In the laboratory, ReH12C4O (C2/c, Z = 4, 150 K, diffraction) shows a cell volume V of 660.6 Å³.
According to lab measurements, Mo (bcc, Im-3m, 2 atoms per cell, high-purity compact metal) has a cell volume V of 31.17 Å³.
In the laboratory, Cs (bcc, Im-3m, 2 atoms per cell, 263 K) shows a cell volume V of 231.5 Å³.
In the laboratory, Ba2MgSi2O7 (P-421m, 24 atoms per cell, single crystal, single-crystal X-ray diffraction) shows a cell volume V of 363.8 Å³.